Cu$_2$MnZrS$_4$ in Fmm2 was studied in HISS, where its computed bandgap energy equals 3.0 eV.
Within HISS, Pt2Se3Te in P3m1 (+2% uniaxial strain along [1-100]) is found to have a computed bandgap energy of 0.0 eV.
Within BEEF-vdW, BC$_2$V$_6$ in R$\bar{3}$ (+1% biaxial strain in the (0001) plane, other dimensions held) is found to have a computed bandgap energy of 0.0 eV.
Within r2SCAN, Zr$_3$Te$_3$SSe$_2$ in Cm is found to have a computed bandgap energy of 0.0 eV.
Within HSE06, Ba$_5$As$_2$OS in Cmc2$_1$ is found to have a computed bandgap energy of 1.1 eV.
Within GW (G0W0@PBEsol), ordered SnSe$_{0.5}$S$_{0.5}$ in Pm (1 + 1 superlattice) is found to have a computed bandgap energy of 0.6 eV.
ordered NaAl$_{0.5}$Ga$_{0.5}$S$_2$ in C2 was studied in DD-r2SCANH, where its computed bandgap energy equals 4.7 eV.
RhTaO4 in I41md was studied in HSE06, where its computed bandgap energy equals 2.7 eV.
LaAg$_4$In$_2$ in I4/mmm was studied in r2SCAN, where its computed bandgap energy equals 0.0 eV.
Mn$_5$Sn(PO$_4$)$_6$ in P1 was studied in r2SCAN+U, where its computed bandgap energy equals 0.7 eV.
Within r2SCAN, MnCo$_3$ in Fm$\bar{3}$m is found to have a computed bandgap energy of 0.0 eV.
Within HSE06, Nb$_4$SiTe$_4$ in Pbam is found to have a computed bandgap energy of 0.0 eV.
Within revM11, Ba$_2$LaNbO$_6$ in I4/m (-0.8% uniaxial strain along [100]) is found to have a computed bandgap energy of 10.2 eV.
Ge$_3$SeTe$_2$ in Immm was studied in r2SCAN, where its computed bandgap energy equals 0.2 eV.
Within r2SCAN+rVV10, Na$_3$PuI$_6$ in C2 is found to have a computed bandgap energy of 1.1 eV.
Within sX-LDA, Sr2SH2 in P-3m1 (+6.75% shear strain between [1-100] and [0001]) is found to have a computed bandgap energy of 2.2 eV.
C$_4$H$_{12}$N$_2$S$_2$Zn in C2/c was studied in HSE06, where its computed bandgap energy equals 5.2 eV.
Within r2SCAN+U, K$_2$CaNpF$_8$ in I$\bar{4}$m2 is found to have a computed bandgap energy of 2.6 eV.
Ca2Y2Al4O11 in Cm was studied in DD-RSH-CAM with spin-orbit coupling, where its computed bandgap energy equals 7.3 eV.
Cs2Sb in Pnma was studied in HSE06+D3, where its computed bandgap energy equals 1.0 eV.
Li$_2$MgGe in F$\bar{4}$3m was studied in r2SCAN+rVV10, where its computed bandgap energy equals 0.2 eV.
MgFe$_2$P$_2$ in I4/mmm was studied in HSE06, where its computed bandgap energy equals 0.0 eV.
Within OFR2, Nb4Mo in I4/m (+1% biaxial strain in the (001) plane) is found to have a computed bandgap energy of 0.0 eV.
TaNbAsP in Pmm2 (-3% biaxial strain in the (001) plane, other dimensions held) was studied in r2SCAN-L, where its computed bandgap energy equals 0.0 eV.
Ce$_2$AgO$_2$Se$_2$ in P$\bar{4}$m2 was studied in HSE06, where its computed bandgap energy equals 0.0 eV.
ordered RbIBr$_{0.5}$Cl$_{0.5}$ in Cm was studied in LDA, where its computed bandgap energy equals 1.9 eV.
Cs$_3$FBr$_2$ in P$\bar{3}$m1 was studied in HSE06, where its computed bandgap energy equals 5.6 eV.
As measured, LiZnN (F-43m) has a band gap of 1.98 eV (photoacoustic spectroscopy). LiZnN in R3m was studied in HSE06, where its computed bandgap energy equals 0.0 eV.
Within r2SCAN, TmMn$_6$Ge$_6$ in P6/mmm (remark: 4f levels left out) is found to have a computed bandgap energy of 0.0 eV.
Ag$_{13}$(AsO$_4$)$_3$I$_4$ in P2$_1$/m was studied in r2SCAN, where its computed bandgap energy equals 0.8 eV.
Rb$_4$PoO$_4$ in P$\bar{1}$ was studied in HSE06, where its computed bandgap energy equals 3.3 eV.
Experiment gives BeSe (adamantine, F-43m) a band gap of 4.3 eV (300 K). Within M11, NiAs-type BeSe is found to have a computed bandgap energy of 5.7 eV.